DFT results

TmNi2Sn in P6_3/mmc by r²SCAN (remark: 4f moments left out) => magnetization M 0.0 μB per atom
Cs2CdPbBr6 in P4/mmm, 2 + 2 superlattice by r²SCAN => hole effective mass (harmonic mean over directions) 0.224 m₀
Na3VO4 (trisodium vanadate) in P2_1 by r²SCAN => clamped-ion dielectric permittivity ε(∞) 2.70, lowest optic-mode frequency ω_opt,min 79 1/cm, highest optical phonon frequency for q → 0 including the nonanalytic term 938 1/cm, reciprocal effective permittivity for polarons (1/ε∞ − 1/ε0) 0.224
BSb, sheet by r²SCAN => ionization potential (IP) 4.7 eV
K2UO3(O2) in Immm by r2SCAN+rVV10 => computed smallest valence-to-conduction band separation at the same k-point 1.69 eV
α-gallium orthophosphate, +3.6% biaxial strain in the (0001) plane, other dimensions held by GGA-PBE => computed minimum vertical band gap 4.899 eV [measured: unstrained GaPO4 (P3121): band gap 7.1 eV]
Sc2TcZn in Fm-3m by GGA-PBEsol => magnetization M 0.0 μB per atom
GaAlSb2 in P-4m2 by LDA => volume 28 A^3/atom
PbTiS3 in Pnma by r2SCAN, of the electrons alone, at long wavelengths => index of refraction (n) 3.367, double refraction 0.557
C15 LaNi2 by r²SCAN => N(E) within ~0.2 eV of E_F 0.558 states/eV per atom
BiOF in Pnma by HSE => computed band-gap energy 3.9 eV [measured: BiOF (P4/nmm): band gap 3.4 eV]
BaBiS2F in P21/m by r2SCAN+rVV10 => E_form -2.0 eV atom⁻¹